Calculated properties

[r2SCAN and r2SCAN+rVV10] Ho₂CdS₄ in Fd3̄m: electronic part of the relative permittivity (εel) = 5.61, ε0 − ε∞ = 7.44, refractive index = 2.37, birefringence Δn = 0.000, sub-bandgap reflectance = 0.165, αe = 25.0 Å³ per formula unit
[HSE06] La₂NiPtO₆ in C2/m: electronic part of the relative permittivity (εel) = 5.38, refractive index = 2.32, birefringence Δn = 0.064, sub-bandgap reflectance = 0.158, αe = 17.6 Å³ per formula unit
[r2SCAN and HSE06] Cu₂AsPO₇ in Cm: electronic part of the relative permittivity (εel) = 3.28, ε0 − ε∞ = 5.33, refractive index = 1.81, birefringence Δn = 0.146, sub-bandgap reflectance = 0.083, αe = 13.2 Å³ per formula unit
[r²SCAN] zinc-blende carborundum: electronic part of the relative permittivity (εel) = 6.52, ε0 − ε∞ = 3.28, refractive index = 2.55, birefringence Δn = 0.000, sub-bandgap reflectance = 0.191, αe = 3.20 Å³ per formula unit; vs experimental value: electronic permittivity = 6.49 (3C (beta, cubic zinc blende), visible/NIR optical measurements), refractive index = 2.63 (β, at 589 nm); SiC (6-layer polytype, P63mc): size of the birefringence = 0.043 (at 589 nm, Thibault's sodium-light value)
[r2SCAN and r2SCAN+rVV10] SrAs₂O₄ in C2: electronic part of the relative permittivity (εel) = 3.17, ε0 − ε∞ = 3.84, refractive index = 1.78, birefringence Δn = 0.140, sub-bandgap reflectance = 0.079, αe = 12.3 Å³ per formula unit
[HSE06] ZnFeO(PO₄) in Cc: electronic part of the relative permittivity (εel) = 3.56, refractive index = 1.89, birefringence Δn = 0.241, sub-bandgap reflectance = 0.094, αe = 10.2 Å³ per formula unit
[r2SCAN and PBEsol+U] sodium iron arsenide in P4/nmm: electronic part of the relative permittivity (εel) = 23.0, ε0 − ε∞ = 3.24, refractive index = 4.80, birefringence Δn = 2.646, sub-bandgap reflectance = 0.429, αe = 11.9 Å³ per formula unit
[r2SCAN+U and HSE06] Gd2NiO4 in I4/mmm (remark: has imaginary modes): electronic part of the relative permittivity (εel) = 4.65, refractive index = 2.16, birefringence Δn = 0.103, sub-bandgap reflectance = 0.134, αe = 11.3 Å³ per formula unit, maximum polar LO phonon wavenumber = 795 cm⁻¹
[PBEsol+U] LiEuAsS3 in P21/c: electronic part of the relative permittivity (εel) = 6.86, ε0 − ε∞ = 6.34, refractive index = 2.62, birefringence Δn = 0.260, sub-bandgap reflectance = 0.200, αe = 20.1 Å³ per formula unit
[HSE06] Hf₂Sb₂S₇ in Imm2: electronic part of the relative permittivity (εel) = 7.77, refractive index = 2.79, birefringence Δn = 0.832, sub-bandgap reflectance = 0.223, αe = 46.3 Å³ per formula unit
[r2SCAN and r2SCAN+rVV10] C₇H₇MgNO₆ in C2/c: electronic part of the relative permittivity (εel) = 2.71, ε0 − ε∞ = 1.83, refractive index = 1.65, birefringence Δn = 0.285, sub-bandgap reflectance = 0.060, αe = 17.4 Å³ per formula unit
[r2SCAN and r2SCAN+rVV10] CdAs2 in I4122: electronic part of the relative permittivity (εel) = 12.5, ε0 − ε∞ = 5.26, refractive index = 3.53, birefringence Δn = 0.322, sub-bandgap reflectance = 0.312, αe = 14.1 Å³ per formula unit; vs experimental value: electronic permittivity = 10 (high-frequency reflectivity), size of the birefringence = 0.3 (at 10000 nm, optically positive, infrared dispersion of the refractive indices)
[r²SCAN] Zr₂TiSnO₈ in P2: electronic part of the relative permittivity (εel) = 4.93, ε0 − ε∞ = 20.6, refractive index = 2.22, birefringence Δn = 0.108, sub-bandgap reflectance = 0.144, αe = 19.1 Å³ per formula unit
[r2SCAN+rVV10 shifted to the HSE06 gap] Na(NO₃)₂(O₂) in P1̄: electronic part of the relative permittivity (εel) = 8.44, n(589 nm) = 1.66, zero-frequency electronic birefringence Δn(0) = 3.065, 589 nm birefringence = 1.007, optical absorption edge at 1 μm⁻¹ (direct transitions only) = 0.77 eV, calculated onset–gap separation (E_onset − E_gap) = 0.00 eV
[r2SCAN+U and HSE06] MgV₃O₇ in Pnma: electronic part of the relative permittivity (εel) = 3.65, ε0 − ε∞ = 6.10, refractive index = 1.91, birefringence Δn = 0.064, sub-bandgap reflectance = 0.098, αe = 14.7 Å³ per formula unit
[HSE06+D3] Ba2ZnSi2O7 in C2/c: electronic part of the relative permittivity (εel) = 2.91
[r²SCAN] Zr₂RuPtBi₂ in I4̄2d: electronic part of the relative permittivity (εel) = 19.1, ε0 − ε∞ = 7.98, refractive index = 4.37, birefringence Δn = 0.000, sub-bandgap reflectance = 0.394, αe = 27.5 Å³ per formula unit
[r2SCAN+U and HSE06] BiVSbO₆ in C2/c: electronic part of the relative permittivity (εel) = 5.28, refractive index = 2.30, birefringence Δn = 0.125, sub-bandgap reflectance = 0.155, αe = 16.3 Å³ per formula unit, maximum polar LO phonon wavenumber = 747 cm⁻¹
[HSE06] NiMn₂SnO₆ in P1: electronic part of the relative permittivity (εel) = 5.31, refractive index = 2.30, birefringence Δn = 0.194, sub-bandgap reflectance = 0.156, αe = 15.1 Å³ per formula unit
[HSE06] C₂H₃InO₅ in I4̄2d: electronic part of the relative permittivity (εel) = 2.56, refractive index = 1.60, birefringence Δn = 0.036, sub-bandgap reflectance = 0.053, αe = 9.51 Å³ per formula unit
[HSE06] YOS in Cmce: electronic part of the relative permittivity (εel) = 5.23, refractive index = 2.29, birefringence Δn = 0.337, sub-bandgap reflectance = 0.153, αe = 6.95 Å³ per formula unit
[r²SCAN] Ba₂HfO₄ in Pbam (remark: has imaginary modes): electronic part of the relative permittivity (εel) = 4.05, refractive index = 2.01, birefringence Δn = 0.071, sub-bandgap reflectance = 0.113, αe = 14.2 Å³ per formula unit, maximum polar LO phonon wavenumber = 580 cm⁻¹
[HSE06] lanthanum oxyselenide in I4/mmm: electronic part of the relative permittivity (εel) = 5.30, refractive index = 2.30, birefringence Δn = 0.137, sub-bandgap reflectance = 0.155, αe = 14.5 Å³ per formula unit
[r²SCAN] CaLa2GeO6 in R-3: electronic part of the relative permittivity (εel) = 4.33, ε0 − ε∞ = 21.7, refractive index = 2.08, birefringence Δn = 0.068, sub-bandgap reflectance = 0.123, αe = 16.5 Å³ per formula unit
[HSE06] SrCd₂P₂ in P3̄m1: electronic part of the relative permittivity (εel) = 9.15, refractive index = 3.02, birefringence Δn = 0.117, sub-bandgap reflectance = 0.253, αe = 20.9 Å³ per formula unit
[HSE06] Y3AsO6 in Cmc21: electronic part of the relative permittivity (εel) = 3.78, refractive index = 1.94, birefringence Δn = 0.030, sub-bandgap reflectance = 0.103, αe = 16.3 Å³ per formula unit
[r²SCAN] disodium thiosulfate in P2₁/c: electronic part of the relative permittivity (εel) = 2.60, ε0 − ε∞ = 3.33, refractive index = 1.61, birefringence Δn = 0.074, sub-bandgap reflectance = 0.055, αe = 9.02 Å³ per formula unit
[HSE06] Ag₂Sc₂TiS₆ in P3̄1m: electronic part of the relative permittivity (εel) = 9.08, refractive index = 3.01, birefringence Δn = 0.214, sub-bandgap reflectance = 0.252, αe = 37.6 Å³ per formula unit
[HSE06] CoSO4·H2O in C2/c: electronic part of the relative permittivity (εel) = 2.68, refractive index = 1.64, birefringence Δn = 0.079, sub-bandgap reflectance = 0.058, αe = 7.60 Å³ per formula unit; vs experimental value: refractive index = 1.639 (at 589 nm, single value)
[r²SCAN] Al₃BC in P6₃/mmc: electronic part of the relative permittivity (εel) = 10.7, ε0 − ε∞ = 75.7, refractive index = 3.28, birefringence Δn = 0.440, sub-bandgap reflectance = 0.283, αe = 11.0 Å³ per formula unit
[HSE06] LaBi₂TaO₇ in Imma: electronic part of the relative permittivity (εel) = 5.40, refractive index = 2.32, birefringence Δn = 0.054, sub-bandgap reflectance = 0.159, αe = 23.4 Å³ per formula unit
[r²SCAN] zinc(II) oxide in P6₃mc: electronic part of the relative permittivity (εel) = 4.44, ε0 − ε∞ = 4.74, refractive index = 2.11, birefringence Δn = 0.007, sub-bandgap reflectance = 0.127, αe = 3.01 Å³ per formula unit; vs experimental value: ZnO (wurtzite, P63mc): electronic permittivity = 3.7 (298 K), refractive index = 2.029 (one of two listed values); ZnO (zincite, P63mc): size of the birefringence = 0.016 (at 589 nm, natural crystal, 99.63% ZnO)